1. tetragonal SnGeSi₄ in I4̄m2: DFT-LDA cell volume per atom 21.9 Å³/atom
2. rock-salt InN in Fm-3m: DFT (PBE) cell volume per atom 13.3 Å³/atom [experimental value: InN (P63mc): volume 15.39 Å³/atom (diffraction)]
3. cubic CaF₂ in Fm3̄m, (001)-plane biaxial strain: -3%: PET-MAD-S 1.6 (machine-learned potential) cell volume per atom 12.9 Å³/atom [experimental value: unstrained CaF2 (Fm-3m): volume 13.59 Å³/atom (diffraction)]
4. triclinic MoLiO₂ in P1̄: r2SCAN meta-GGA cell volume per atom 9.2 Å³/atom
5. tetragonal SnN₂H₂ in I4̄2d: r²SCAN+rVV10 cell volume per atom 13.7 Å³/atom
6. tetragonal TcZr₂H₂ in I4/mmm: r2SCAN meta-GGA cell volume per atom 12.8 Å³/atom
7. B1 LiF: DFT (PBE) cell volume per atom 8.4 Å³/atom [experimental value: volume 8.17 Å³/atom (diffraction)]
8. orthorhombic Fe₂OCl₂ in Fddd: r²SCAN+U cell volume per atom 17.0 Å³/atom
9. cubic CoLiCsF₄ in F4̄3m: r2SCAN meta-GGA cell volume per atom 21.9 Å³/atom
10. tetragonal Mn₄K₃F₁₃ in I4/mmm: r2SCAN meta-GGA cell volume per atom 13.3 Å³/atom
11. Pb3Se2Br2 in R-3m: optB86b-vdW cell volume per atom 31.7 Å³/atom
12. BN in P-6m2, -4.5% biaxial strain in the (0001) plane: rev-vdW-DF2 cell volume per atom 8.1 Å³/atom [experimental value: unstrained BN (F-43m): volume 5.91 Å³/atom (diffraction)]